Calculated properties

| Crystal | Symmetry | Case | lab value | Theory | Remark | Theoretical minimum direct band gap [eV] |
|---|---|---|---|---|---|---|
| rock-salt NaCl | Fm-3m | +1.5% biaxial strain in the (001) plane | unstrained NaCl (Fm-3m): band gap = 9.0 eV | r2SCAN meta-GGA | - | 5.892 |
| ZrTiO4 | I-4m2 | (100) surface, 5.9 Å film | bulk ZrTiO4 (alloy, Pbcn): band gap = 3.65 eV (diffuse reflectance at room temperature) | DFT-LDA | - | 2.636 |
| KNa2CuO2 | I4mm | at 4 GPa | - | HSE06 hybrid DFT | - | 3.865 |
| Al2GaSb2As | I-4m2, No. 119 | - | - | GW (G0W0 from PBEsol) | - | 1.043 |
| layered perovskite TiSr2O4 | - | under 4 GPa | - | mBJ | - | 3.221 |
| WS2 | - | sheet | - | HSE06 hybrid DFT | - | 2.434 |
| Al2GaNP2 | P3m1, No. 156 | - | - | HSE06@PBE | - | 0.840 |
| NaNO2 | Imm2 | +1.5% shear strain between [001] and [100] | unstrained NaNO2 (Imm2): optical gap = 3.14 eV (single crystal, 298 K, approximate, optical absorption edge) | HSE06@PBE | - | 4.569 |
| cubic BN | - | +3% axial strain along [110] at fixed cross-section | BN (hexagonal (layered), P63/mmc): smallest direct gap = 6.42 eV (film, 300 K, photocurrent excitation spectroscopy) | GFN1-xTB (tight binding) | - | 9.078 |
| CdAs2O6 | P-31m, No. 162 | uniaxially strained by +1.5% along [0001] | - | HSE06@PBE | - | 4.275 |
| GeZr2O6 | C2, No. 5 | - | - | HSE06@PBE | - | 6.274 |
| SnCsAs | P6_3mc, No. 186 | - | - | PBE0@PBE | doubtful: the step to a band edge, which was taken from another method's bands, may not hold here | 0.857 |
| Mg2SrSb2 | P-3m1, No. 164 | - | - | PBE0@PBE | - | 2.767 |
| KLaHf2O6 | I-42m | +3% uniaxial strain along [001], other dimensions held | - | HSE06@PBE | - | 6.029 |
| SnSc2SrO6 | R32, No. 155 | - | - | DFT (PBEsol) | - | 1.420 |
| HfO2 | P42/nmc | (100) surface, 5.3 Å film | bulk HfO2 (phase not stated): smallest direct gap = 5.9 eV | PBE0@PBE | - | 4.938 |